First-principles data

When MoF5 (C2/m) is measured, the formation enthalpy is -1387 kJ/mol (alkaline hydrolysis calorimetry). r2SCAN predicts that MoF5 in C2/m has a formation energy of -2.67 eV/atom.